* HfZr3Fe8 [R3m]: r2SCAN meta-GGA states at the Fermi level 0.55 per eV per atom
* Pd-In compound PdIn2 [I4/mcm, No. 140], +1.6% biaxial strain in the (100) plane: r²SCAN+rVV10+SOC calculated band gap 0.00 eV
* CaHOF [Pmn21, No. 31]: r²SCAN+D3(BJ) static permittivity 6.7
* C6H14O5 [C2], at 3 GPa: r2SCAN meta-GGA hole mass (harmonic mean over directions) 1.974 m_e
* Cu2GaBSe4 [I-4, No. 82]: r2SCAN meta-GGA largest longitudinal e 0.02 C/m², largest longitudinal d 0.3 pC/N, largest shear d 2.5 pC/N, size of hydrostatic d 0.0 pC/N, largest longitudinal g 3.1 mV m/N, largest thickness coupling k2 0.0 %
* Au-Cu compound Au7Cu2 [P-62m, No. 189]: BEEF-vdW (remark: doubtful) density of states within about 0.4 eV of the Fermi level 0.319 states/eV per atom
* La-Rh-Sn compound La2Rh3Sn5 [Ibam, No. 72]: r2SCAN meta-GGA (remark: without LO-TO splitting) top optical phonon 226 cm-1
* samarium oxychloride [P4/nmm, No. 129], at 600 K: r2SCAN meta-GGA lattice thermal conductivity 2.9 W/(m K), isotopically pure lattice thermal conductivity 2.9 W/(m K), lattice thermal conductivity in 100 nm grains 2.6 W/(m K), lattice thermal diffusivity 1.3 mm²/s, isochoric heat capacity 2.23 MJ/(m³ K), heat capacity weighted anharmonic linewidth percent of frequency 4.8
* zirconium iron telluride Zr6FeTe2 [P-62m, No. 189]: r2SCAN meta-GGA resistivity times mean free path along worst axis 75.7 ×10⁻¹⁶ Ω m²
* Y-Sc-Al compound Y2ScAl3 [P4/mmm, No. 123]: r2SCAN meta-GGA (remark: metallic, and in good metals electrons carry most of the heat) bulk over shear modulus 1.67, longitudinal sound speed 5.72 km/s, transverse sound speed 3.30 km/s, mean sound speed 3.67 km/s, Debye temperature 390 K, minimum lattice thermal conductivity 0.87 W/(m K)
* rhombohedral Bi2Te3 [R-3m], holes: HSE06 with spin–orbit coupling Seebeck coefficient at 900 K (doping 1e+19 per cm³) 33 μV/K, Seebeck coefficient at 900 K (doping 1e+20 per cm³) 166 μV/K, Seebeck coefficient at 900 K (doping 1e+21 per cm³) 117 μV/K
* Co-Zn-In compound CoZnIn [Pmmm, No. 47]: r2SCAN meta-GGA elastic constant (C44) 35.8 GPa, elastic constant (C55) 63.2 GPa, elastic constant (C66) 45.6 GPa
* Ga2In2B2AsSb5 [Pmm2, No. 25]: WC density of states within about 0.4 eV of the Fermi level 0.066 states/eV per atom
* strontium manganese chloride SrMn5Cl12 [C2/m, No. 12]: r²SCAN+U+rVV10 mean Bader basin volume (Sr) 17.9 Å³, mean Bader basin volume (Mn) 11.5 Å³, mean Bader basin volume (Cl) 29.7 Å³
* a-Zr0.73Hf0.27OxNy (N/(N+O) = 0.49): r²SCAN+rVV10 (remark: a learned potential made the glass) harmonic heat capacity (100 K) 0.143 J/(g K), harmonic heat capacity (150 K) 0.219 J/(g K), harmonic heat capacity (200 K) 0.278 J/(g K), harmonic heat capacity (250 K) 0.322 J/(g K), harmonic heat capacity (300 K) 0.354 J/(g K), harmonic heat capacity (400 K) 0.395 J/(g K)
* KAgHfTe2Se [P21/m, No. 11], substitutional barium on the potassium site: r²SCAN+rVV10 with HSE06 band edges transition level above valence band (+1/0) 0.59 eV, transition level below conduction band (+1/0) 0.03 eV
* Li3Sc3SnGe2 [P-62m]: r2SCAN meta-GGA states at the Fermi level per eV per atom of its element (Sc 3d) 0.26, states at the Fermi level per eV per atom of its element (Sn 5s) 0.001, states at the Fermi level per eV per atom of its element (Sn 5p) 0.094, states at the Fermi level per eV per atom of its element (Ge 4s) 0.002, states at the Fermi level per eV per atom of its element (Ge 4p) 0.053
* Ti6ON [P-31c, No. 163]: r2SCAN meta-GGA volume 13.6 Å³/atom
* amorphous B18Co63Fe19 alloy: r2SCAN meta-GGA (remark: a learned potential made the glass) harmonic heat capacity (100 K) 0.226 J/(g K), harmonic heat capacity (150 K) 0.320 J/(g K), harmonic heat capacity (200 K) 0.377 J/(g K), harmonic heat capacity (250 K) 0.412 J/(g K), harmonic heat capacity (300 K) 0.435 J/(g K), harmonic heat capacity (400 K) 0.461 J/(g K)
* C36H42Cr [C2]: r²SCAN+rVV10 net moment 0.03 μB/atom
* Al2Se3 [Cc], at 600 K: r2SCAN meta-GGA lattice thermal conductivity within one 100 nm grain (a) 1.6 W/(m K), lattice thermal conductivity within one 100 nm grain (b) 1.3 W/(m K), lattice thermal conductivity within one 100 nm grain (c) 2.2 W/(m K)
* potassium lead tin arsenide K2PbSnAs2 [P3m1, No. 156]: r2SCAN meta-GGA lowest optical phonon at the zone centre (negative if imaginary) 33.17 cm⁻¹
* cesium thallium bromide Cs2Tl3Br5 [C2/m, No. 12]: HSE06 hybrid DFT calculated band gap 3.53 eV
* defect chalcopyrite mercury thiogallate [I-4, No. 82]: r²SCAN+rVV10 volume 22.4 Å³/atom; vs experimental value: volume = 22.21 Å³/atom (diffraction)
* Ga2O3(100) [C2/m] with a Li2Se(110) [Fm-3m] overlayer: r²SCAN+rVV10 work of separation 0.683 J/m², shortest distance across 2.02 Å, interface dipole 0.0208 eV
* RbCdTlCl6 [P312]: DFT-LDA (remark: doubtful: it relaxed to a cell whose proportions differ from the given one's by over 8%) elastic Debye temperature 133.7 K
* triiron tetraselenide [C2/m, No. 12]: r2SCAN meta-GGA plasma frequency 2.59 eV, rms Fermi velocity 3.59 ×10⁵ m/s, resistivity times mean free path 29.4 ×10⁻¹⁶ Ω m², lowest plasma frequency 0.27 eV, highest plasma frequency 3.26 eV, resistivity times mean free path along best axis 19.6 ×10⁻¹⁶ Ω m²
* copper cadmium germanium selenide [Pmn21, No. 31]: HSE06 hybrid DFT energy of formation -0.47 eV/atom
* La2Cu2AsO2Te [P4mm]: r2SCAN meta-GGA unscreened plasma energy of free electrons 2.36 eV, least unscreened plasma energy over polarisations 0.43 eV, lowest plasmon 1.39 eV, width of clear window above plasmon 0.87 eV, sunlight absorbed by an opaque piece 68 %, daylight through a 10 nm film 78 %
* LaIrGeN [P4/nmm, No. 129]: PET-OMat-S (machine-learned potential) shear modulus (Hill average) 62.91 GPa, Young's modulus (Hill average) 164.2 GPa, elastic constant C11 187.3 GPa, elastic constant C12 100.9 GPa, elastic constant C13 106.6 GPa, elastic constant C33 283.2 GPa
* La5BiSe4 [Immm]: r²SCAN+rVV10 states at Fermi level with spin-orbit coupling 0.56 per eV per atom
* rock-salt yttrium antimonide: r²SCAN+rVV10 mean linear thermal expansion at 300 K 9.7 ppm/K, mean linear thermal expansion from 300 to 1000 K 9.9 ppm/K, fully quasi harmonic thermal expansion at 300 K 10.1 ppm/K, mean Gruneisen parameter at 300 K 1.39, thermal pressure at 300 K 1.9 MPa/K, zero point swelling 0.31 % of volume